Values from experiment

K2In2As3 (P21/c, 56 atoms per cell, diffraction) | experimental | cell volume V 1608 Å³
CsF (Fm-3m, 8 atoms per cell, 293 K) | experimental | cell volume V 218.2 Å³
CoH2C2N4 (Pnnm, 18 atoms per cell, 293 K, diffraction) | experimental | cell volume V 188.7 Å³
Ta2AgF12 (P-1, 15 atoms per cell, diffraction) | experimental | cell volume V 222.6 Å³
CoP3 (Im-3, 32 atoms per cell) | experimental | cell volume V 457.8 Å³
SiNi2 (P63/mmc, Z = 2, diffraction) | experimental | cell volume V 63.05 Å³
LuTi2Ga4 (YbMo2Al4 type, I4/mmm, 14 atoms per cell) | experimental | cell volume V 243.4 Å³
GeN3F7 (P4/mbm, 22 atoms per cell, 303 K, diffraction) | experimental | cell volume V 401 Å³
Rb2O (anti-fluorite, Fm-3m, Z = 4, 298 K) | experimental | cell volume V 308.9 Å³
H2C2NO (Pna21, Z = 8, 298 K, diffraction) | experimental | cell volume V 449.3 Å³
Na2NbF6 (trirutile, P42/mnm, 18 atoms per cell, powder) | experimental | cell volume V 261.3 Å³
Cs2Hg6S7 (tetragonal, P42nm, Z = 2, 215 K) | experimental | cell volume V 828.5 Å³
Cs2SO4 (Pnma, 28 atoms per cell, diffraction) | experimental | cell volume V 563.7 Å³
Ca2CdAs2 (Cmc21, Z = 4, single crystal, single-crystal X-ray diffraction) | experimental | cell volume V 508.8 Å³
GdN (B1, Fm-3m, Z = 4) | experimental | cell volume V 124.1 Å³
Cs2TiF6 (cubic, Fm-3m, Z = 4, X-ray diffraction) | experimental | cell volume V 719.3 Å³